{"formula": "YCuAgAl", "sg": "F-43m", "xc": "r2SCAN", "3p orbital population per Al atom (occupied states)": 2.6, "barycentre of the filled part of the Al 3p band referenced to the Fermi energy [eV]": -2.43}
{"formula": "Fe2CoRhAl4", "sg": "R-3m", "case": "double counting: fixed, bands: pbesol, kelvin: 600", "xc": "PBEsol+DMFT at 600 K with a fixed double counting", "spectral weight on magnetic ions normalised to the total at the poorer edge of the DMFT energy gap, assigned 0 if there is no gap or a broad band sets it [%]": 0.00}
{"formula": "CaScPt", "sg": "P4/nmm", "xc": "r2SCAN", "imaginary dielectric function ε2 (interband only) at 3 eV": 5.1, "imaginary dielectric function ε2 (interband only) at 5 eV": 9.8}
{"formula": "AgTe3", "sg": "Im-3m", "xc": "r²SCAN+rVV10", "silver electric field gradient (Vzz) [×10²¹ V/m²]": 0.00, "tellurium electric field gradient (Vzz) [×10²¹ V/m²]": -43.6, "tellurium electric field gradient (EFG) asymmetry parameter": 0.00}
{"formula": "CaY3Se4", "sg": "I4/mmm", "xc": "r2SCAN", "remark": "metallic, and in good metals electrons carry most of the heat", "Pugh's ductility index (B/G)": 1.85, "longitudinal sound velocity [km/s]": 4.96, "transverse speed of sound [km/s]": 2.78, "average sound speed v_avg [km/s]": 3.10, "Debye temperature (ΘD) [K]": 318, "minimal lattice thermal conductivity (k_min) [W/m-K]": 0.70}
{"formula": "orthorhombic strontium plumbate", "xc": "LAK", "a [Å]": 6.092, "cell parameter along the b axis [Å]": 8.437, "c [Å]": 5.935, "expt.": "a = 5.964, b = 8.32, c = 5.86 Å (diffraction, on the paper's own axes)"}
{"formula": "orthorhombic TiSi(001)/orthorhombic BaZnOS(010) junction", "xc": "r²SCAN+rVV10", "remark": "this method failed a lab check: work of separation", "ideal work of separation [J/m2]": 0.68}
{"formula": "YBC", "sg": "Cmcm", "xc": "r²SCAN+rVV10", "calculated band-gap energy [eV]": 0.00}
{"formula": "ScHfAu4", "sg": "P4/mmm", "xc": "r2SCAN", "CIELAB lightness L*": 76, "a* coordinate in CIELAB color space": -3, "b*": 0.00, "CIELAB chroma C*": 3}
{"formula": "Pd5AuGa6", "sg": "Cmmm", "xc": "r2SCAN", "orbital-resolved DOS at EF for Pd 4d (eV⁻¹ per Pd atom)": 0.21, "orbital-resolved DOS at EF for Au 5d (eV⁻¹ per Au atom)": 0.097, "orbital-resolved DOS at EF for Ga 4s (eV⁻¹ per Ga atom)": 0.083, "orbital-resolved DOS at EF for Ga 4p (eV⁻¹ per Ga atom)": 0.26}
{"formula": "TiMoGe", "sg": "Pnma", "case": "at 2.5 GPa", "xc": "r2SCAN", "density of electronic states g(E) within roughly 0.4 eV on either side of the Fermi level [states/eV per atom]": 0.493}
{"formula": "Ni2(TeO3)Cl2", "sg": "P21/m", "xc": "r²SCAN+U+rVV10", "ΔEf [eV/atom]": -1.13}